First-principles data

MgLaIrGe2, (100) surface slab, ca. 12 Å thick / GGA-PBEsol / a-axis lattice constant 4.162 angstrom / b-axis length 11.09 angstrom / average nearest-neighbor distance 2.626 angstrom / thickness between the outermost atoms 10.79 angstrom
RhCo2Pt (space group P4/mmm) / r²SCAN / a-axis lattice constant 3.781 angstrom / lattice constant c 3.651 angstrom
CdSn2O2Br2 (space group C2/m) / r2SCAN+rVV10 / a-axis lattice constant 12.57 angstrom / b-axis length 3.726 angstrom / lattice constant c 8.278 angstrom / theoretical density 5.727 g/cm³ / average nearest-neighbor distance 2.346 angstrom / conventional unit cell angle β 125.9 °
TiFe2In (space group Fm-3m) / GGA-PBEsol / a-axis lattice constant 5.991 angstrom / theoretical density 8.476 g/cm³ / average nearest-neighbor distance 2.594 angstrom / average distance from In to its 8 nearest neighbors 2.594 angstrom
MgZn3SSe3 (space group Cm) / r²SCAN / a-axis lattice constant 14.79 angstrom / b-axis length 4.010 angstrom / lattice constant c 6.941 angstrom
Mg3Sc2Co2 (space group C2/m), -1.6% uniaxial deformation along [001] / r²SCAN / a-axis lattice constant 9.663 angstrom / b-axis length 4.050 angstrom / lattice constant c 6.599 angstrom / theoretical density 3.645 g/cm³ / average nearest-neighbor distance 2.513 angstrom / minimum first-shell coordination distance d_min of Mg 2.622 angstrom
Pb3Bi2S6 (space group Cmcm) / SCAN / a-axis lattice constant 4.102 angstrom / b-axis length 13.490 angstrom / lattice constant c 20.767 angstrom; vs experiment: a = 4.09, b = 13.58, c = 20.51 Å (diffraction, on the paper's own axes)
zircon (ZrSiO4), substitutional As on the Si site, 1 out of 6 / r²SCAN / a-axis lattice constant 6.651 angstrom / lattice constant c 6.084 angstrom / mean distance between the dopant and its 4 nearest neighbours 1.795 angstrom / atomic volume change ΔΩ/Ω0 2.311 %
Mg2Sc2Co (space group I4/mmm), under 8 GPa pressure / GGA-PBEsol / a-axis lattice constant 3.048 angstrom / lattice constant c 18.83 angstrom / theoretical density 3.747 g/cm³ / average nearest-neighbor distance 2.749 angstrom / minimum first-shell coordination distance d_min of Sc 2.614 angstrom / distance from Sc to its farthest first-shell neighbor 3.096 angstrom
scheelite-type zirconium germanate / r²SCAN / a-axis lattice constant 4.872 angstrom / lattice constant c 10.595 angstrom; vs experiment: a = 4.87, c = 10.57 Å (scheelite type)
GdZnGa (space group P63/mmc) / GGA-PBEsol / a-axis lattice constant 4.379 angstrom / lattice constant c 7.170 angstrom / theoretical density 8.155 g/cm³ / average nearest-neighbor distance 2.718 angstrom
HfZrCGe (space group P-6m2) / r²SCAN / a-axis lattice constant 3.317 angstrom / lattice constant c 13.60 angstrom
VW (space group Fd-3m) / r²SCAN / a-axis lattice constant 6.155 angstrom / theoretical density 13.38 g/cm³ / average nearest-neighbor distance 2.665 angstrom
cadmium germanium arsenide (space group P-4m2) / r²SCAN / a-axis lattice constant 4.070 angstrom / lattice constant c 6.144 angstrom / theoretical density 5.464 g/cm³ / average nearest-neighbor distance 2.519 angstrom / average distance from Ge to its 4 nearest neighbors 2.486 angstrom; vs experiment: CdGeAs2 (chalcopyrite, I-42d): density 5.613 g/cm³ (X-ray)
La2Ni2Au (space group Cmmm) / r²SCAN / a-axis lattice constant 3.970 angstrom / b-axis length 13.94 angstrom / lattice constant c 3.875 angstrom / theoretical density 9.174 g/cm³ / average nearest-neighbor distance 2.706 angstrom / minimum nearest-neighbour distance 2.452 angstrom
La2Ni2GeP (space group Amm2) / r²SCAN / a-axis lattice constant 8.394 angstrom / b-axis length 4.075 angstrom / lattice constant c 7.072 angstrom / theoretical density 6.849 g/cm³ / average nearest-neighbor distance 2.604 angstrom / average distance from P to its 3 nearest neighbors 2.355 angstrom